DFT results

K2SrZn2S4 (C2/m) by vdW-DF2 => calculated smallest direct gap 1.856 eV
NaPdPSe4 (I4/mcm) by r²SCAN+rVV10 => electric field gradient V_zz at Se 39.0 ×10²¹ V/m², (V_xx − V_yy)/V_zz at the Se site 0.82
Ni2Rh (Immm) by PBEsol => average current spin polarisation with electron–phonon scattering alone 57 %, maximum spin polarization of the phonon-limited current over all directions 68 %, absolute value of the average spin polarisation of the phonon-limited current 57 %, phonon-limited resistivity along the most conductive direction at 300 K 5.73 micro-ohm cm
Sn (100) on a pseudobrookite-structured Ta3N5 (110) substrate by r²SCAN+rVV10 (remark: this method failed its lab check) => work of separation 0.98 J/m2, adhesion energy W_ad (capped at twice the metal's surface energy) 0.98 J/m2, Young–Dupré contact angle 50 degrees
Ca3MgTe4O16 (C2) by MACE-MPA-0 (machine-learned potential) (remark: without LO-TO splitting) => ω_max(Γ) 749 1/cm
Na3Pb2TaSe6 (C2/m) by r²SCAN+rVV10 => electric field gradient V_zz at Pb 2.26 ×10²¹ V/m², (V_xx − V_yy)/V_zz at the Pb site 0.40, electric field gradient V_zz at Ta -4.89 ×10²¹ V/m², (V_xx − V_yy)/V_zz at the Ta site 0.04, magnitude of e²qQ/h at the Ta site 375 MHz, highest pure quadrupole resonance frequency of tantalum 80.3 MHz
LaNiO3 (R-3c), (11-20) face, 8.1-Å-thick slab by PBEsol+DMFT => calculated energy band gap 0.00 eV [lab value: bulk LaNiO3 (R-3c): band gap 0 eV (a metal, no gap)]
Cs2PbCl5Br (I4mm) by PET-OMat-S+D3(BJ) (machine-learned potential) (remark: without LO-TO splitting) => ω_max(Γ) 250 1/cm
Bi2Nb3Te5 (I-43m), temperature: 600, bands: hse06, carriers: holes, doping: 19 by AMSET without the carriers' screening of phonons (r²SCAN's bands fitted to HSE06's, with spin-orbit coupling) => μ_p at 600 K from AMSET 93 cm² V⁻¹ s⁻¹, AMSET hole mobility along the second-best axis at 600 K 93 cm² V⁻¹ s⁻¹, polar optical phonon (POP) fraction of intrinsic hole scattering at 600 K 93 %, Fröhlich scattering rate for holes in the pristine material at 600 K 16.8 per ps, μ_h (p = 10¹⁹ cm⁻³, 600 K, AMSET) 71 cm² V⁻¹ s⁻¹, electrical conductivity σ computed with AMSET for 10¹⁹ cm⁻³ hole doping at 600 K 114 S/cm
GaRhF6 (P21/c) by r²SCAN => theoretical density 5.13 g cm⁻³, energy above the convex hull of competing phases 2 meV/atom, cohesion energy 4.05 eV atom⁻¹
Cu2Si2As3P (Cmm2) by r²SCAN => G 39 GPa, Young modulus 102 GPa
a-HfSiO4 with a HfTi metal gate by r²SCAN with HSE06 band edges (remark: a learned potential made the glass; doubtful) => p-SBH 4.74 eV